When Li2I3 (lithium iodide) (space group R-3c, rhombohedral) (at 8 GPa) is calculated with DFT-PBEsol, the cell parameter a is 6.277 angstrom, the lattice parameter c is 19.98 angstrom, the density ρ is 5.768 g/cm3, the mean NN distance is 2.690 angstrom, the shortest bond length from Li to its first coordination sphere is 2.690 angstrom and the longest center-to-vertex distance in the Li coordination polyhedron is 3.184 angstrom.

When MgZnO2 (magnesium zinc oxide) (space group P3m1, trigonal) is calculated with DFT-PBEsol, the cell parameter a is 3.267 angstrom, the lattice parameter c is 5.130 angstrom, the density ρ is 4.261 g/cm3, the mean NN distance is 1.973 angstrom, the shortest bond length from Zn to its first coordination sphere is 1.981 angstrom and the longest center-to-vertex distance in the Zn coordination polyhedron is 1.983 angstrom.

When B2 YZn (space group Pm-3m, cubic) is calculated with DFT-PBEsol, the cell parameter a is 3.521 angstrom, the density ρ is 5.871 g/cm3, the mean NN distance is 3.049 angstrom and the mean nearest-neighbour (NN) distance of zinc for a coordination number of 8 is 3.049 angstrom. When it is measured, a = 3.577 Å.

We ran DFT-PBE on Al on the Hg site (site 3 of 3) in Hg5 Se2 Te3 (space group Imm2, orthorhombic) (20% Al) and found that its cell parameter a is 4.588 angstrom, its cell length b is 22.61 angstrom, its lattice parameter c is 6.521 angstrom, its avg. dopant–NN distance (4 neighbors) is 2.596 angstrom and its ΔV/V (per-atom volumes) is -1.138 %.

We ran PBE+D3(BJ) on hexagonal H2CdO2 (-1% biaxial strain in the (0001) plane) and found that its cell parameter a is 3.506 angstrom, its lattice parameter c is 4.614 angstrom, its density ρ is 4.952 g/cm3, its mean NN distance is 1.238 angstrom, its shortest bond length from O to its first coordination sphere is 0.969 angstrom and its longest center-to-vertex distance in the O coordination polyhedron is 0.969 angstrom. Experimentally, unstrained H2CdO2 (P-3m1) has a = 3.475, c = 4.67 Å. Experimentally, unstrained H2CdO2 (hexagonal, P-3m1) has a density of 4.79 g/cm³.

When SrMg2N2 (strontium magnesium nitride) (space group P-3m1, trigonal) (-0.8% uniaxial strain along [11-20]) is calculated with DFT-PBEsol, the cell parameter a is 3.605 angstrom, the lattice parameter c is 6.337 angstrom, the density ρ is 3.844 g/cm3, the mean NN distance is 2.263 angstrom, the shortest bond length from Mg to its first coordination sphere is 2.149 angstrom and the longest center-to-vertex distance in the Mg coordination polyhedron is 2.242 angstrom. When unstrained SrMg2N2 (P-3m1) is measured, a = 3.622, c = 6.359 Å.

When fcc copper is calculated with DFT-PBEsol, the cell parameter a is 3.568 angstrom, the density ρ is 9.291 g/cm3, the mean NN distance is 2.523 angstrom, the shortest bond length from Cu to its first coordination sphere is 2.523 angstrom and the longest center-to-vertex distance in the Cu coordination polyhedron is 2.523 angstrom. When it is measured, a = 3.62 Å (fcc, 300 K) and the density is 8960 kg/m³ (at STP).

When LiCr2F7 (lithium chromium fluoride) (space group C2/c, monoclinic) is calculated with PBE+U, the cell parameter a is 17.52 angstrom, the cell length b is 4.881 angstrom, the lattice parameter c is 5.476 angstrom and the lattice parameter β (conventional cell) is 91.20 °.

When Ca3PCl3 (space group Pm-3m) is calculated with DFT-PBEsol, the cell parameter a is 5.626 angstrom, the density ρ is 2.402 g/cm3 and the mean NN distance is 2.813 angstrom. Experiment gives it a = 5.683 Å (Mg3NF3 type, powder, X-ray diffraction).

When C1 N4 Ti3 V2 (space group R3m, rhombohedral) is calculated with DFT-PBEsol, the cell parameter a is 2.946 angstrom, the lattice parameter c is 36.07 angstrom, the density ρ is 5.759 g/cm3, the mean NN distance is 2.071 angstrom, the shortest bond length from N to its first coordination sphere is 2.052 angstrom and the longest center-to-vertex distance in the N coordination polyhedron is 2.113 angstrom.

We ran DFT-PBEsol on yttrium hexaboride (space group Pm-3m, cubic) (at 5 GPa) and found that its cell parameter a is 4.039 angstrom, its density ρ is 3.874 g/cm3, its mean NN distance is 1.798 angstrom, its shortest bond length from Y to its first coordination sphere is 2.967 angstrom, its longest center-to-vertex distance in the Y coordination polyhedron is 2.967 angstrom and its dilatation ΔV/V is -2.653 %. Measurements on YB6 (CaB6 type, Pm-3m) at ambient pressure find a = 4.103 Å (polycrystal, prepared from elements). Measurements on YB6 (cubic, Pm-3m) at ambient pressure find a density of 3.72 g/cm³ (theoretical density).

We ran DFT-PBEsol on monoclinic hafnium oxide (space group P21/c, monoclinic) and found that its cell parameter a is 5.078 angstrom, its cell length b is 5.157 angstrom, its lattice parameter c is 5.246 angstrom, its density ρ is 10.32 g/cm3, its mean NN distance is 2.065 angstrom and its lattice parameter β (conventional cell) is 99.65 °. As measured, HfO2 (P21/c) has a = 5.117, b = 5.175, c = 5.291 Å (on the paper's own axes) and a density of 10050 kg/m³ (monoclinic).

When Zn substituting for Al in LaAlO3 (space group Imma) (12.5% Zn) is calculated with DFT (r2SCAN), the cell parameter a is 5.379 angstrom, the cell length b is 7.602 angstrom, the lattice parameter c is 5.413 angstrom, the avg. dopant–NN distance (6 neighbors) is 2.008 angstrom and the ΔV/V (per-atom volumes) is 1.744 %.

When the Sc-Ag-Al compound ScAg2Al (space group Fm-3m, cubic) is calculated with DFT-PBEsol, the cell parameter a is 6.512 angstrom, the density ρ is 6.920 g/cm3 and the mean NN distance is 2.820 angstrom. When ScAg2Al (Fm-3m) is measured, a = 6.564 Å.

We ran DFT-PBEsol on D022-TiGa3 (space group I4/mmm, tetragonal) and found that its cell parameter a is 3.745 angstrom, its lattice parameter c is 8.677 angstrom, its density ρ is 7.014 g/cm3, its mean NN distance is 2.648 angstrom, its shortest bond length from Ga to its first coordination sphere is 2.648 angstrom and its longest center-to-vertex distance in the Ga coordination polyhedron is 2.866 angstrom. In the lab, it shows a = 3.789, c = 8.734 Å (diffraction).

We ran DFT-PBEsol on rock-salt calcium telluride (space group Fm-3m, cubic) (at 6 GPa) and found that its cell parameter a is 6.058 angstrom, its density ρ is 5.009 g/cm3, its mean NN distance is 3.029 angstrom, its shortest bond length from Ca to its first coordination sphere is 3.029 angstrom, its longest center-to-vertex distance in the Ca coordination polyhedron is 3.029 angstrom and its dilatation ΔV/V is -10.97 %. In experiments on CaTe (B1, Fm-3m) at ambient pressure, the density is 4.33 g/cm³. In experiments on CaTe (rock-salt, Fm-3m) at ambient pressure, a = 6.34 Å (298 K).

When BN (space group F-43m) (at 16 GPa) is calculated with DFT-PBEsol, the cell parameter a is 3.561 angstrom, the density ρ is 3.649 g/cm3, the mean NN distance is 1.542 angstrom, the shortest bond length from B to its first coordination sphere is 1.542 angstrom, the longest center-to-vertex distance in the B coordination polyhedron is 1.542 angstrom and the dilatation ΔV/V is -3.797 %. In experiments on BN (zincblende, F-43m) at ambient pressure, a = 3.615 Å (298 K) and the density is 3.45 g/cm³ (experimental, not X-ray).

When Ta6NbC7 (space group R-3m) (at 6 GPa) is calculated with DFT (r2SCAN), the cell parameter a is 3.143 angstrom, the lattice parameter c is 53.88 angstrom, the density ρ is 13.65 g/cm3, the mean NN distance is 2.219 angstrom, the shortest bond length from C to its first coordination sphere is 2.209 angstrom and the longest center-to-vertex distance in the C coordination polyhedron is 2.234 angstrom.

When Ca2ZnN2 (space group I4/mmm) is calculated with DFT-PBEsol, the cell parameter a is 3.550 angstrom, the lattice parameter c is 12.46 angstrom, the density ρ is 3.670 g/cm3, the mean NN distance is 2.044 angstrom and the mean nearest-neighbour (NN) distance of calcium for a coordination number of 5 is 2.490 angstrom. Experimentally, it has a = 3.583, c = 12.658 Å (powder X-ray diffraction).

We ran DFT-PBEsol on the Mo-Co-Pt-Ni compound Mo4CoPtNi2 (space group P4/mmm, tetragonal) and found that its cell parameter a is 3.716 angstrom, its lattice parameter c is 7.683 angstrom, its density ρ is 11.82 g/cm3, its mean NN distance is 2.608 angstrom and its mean nearest-neighbour (NN) distance of cobalt for a coordination number of 12 is 2.610 angstrom.

We ran DFT-PBEsol on VWC (space group Pmn21) and found that its cell parameter a is 2.930 angstrom, its cell length b is 5.112 angstrom, its lattice parameter c is 4.580 angstrom, its density ρ is 11.95 g/cm3 and its mean NN distance is 2.029 angstrom.

We ran DFT (r2SCAN) on Ba2TiPbO6 (barium titanium lead oxide) (space group P4/mmm, tetragonal) and found that its cell parameter a is 4.153 angstrom, its lattice parameter c is 8.260 angstrom, its density ρ is 7.291 g/cm3 and its mean NN distance is 2.184 angstrom.

We ran DFT-PBEsol on NaInSe2 (space group R-3m) (+3.6% biaxial strain in the (0001) plane) and found that its cell parameter a is 4.112 angstrom, its lattice parameter c is 20.29 angstrom, its density ρ is 4.959 g/cm3, its mean NN distance is 2.861 angstrom, its shortest bond length from In to its first coordination sphere is 2.802 angstrom and its longest center-to-vertex distance in the In coordination polyhedron is 2.802 angstrom. Measurements on unstrained NaInSe2 (CsCl2I type, R-3m) find a = 3.972, c = 20.89 Å.

We ran PBE+D3(BJ) on a nanosheet of Bi3N4 (bismuth nitride) and found that its cell parameter a is 3.516 angstrom, its mean NN distance is 2.315 angstrom and its geometric thickness (center to center of the outermost atoms) is 8.183 angstrom.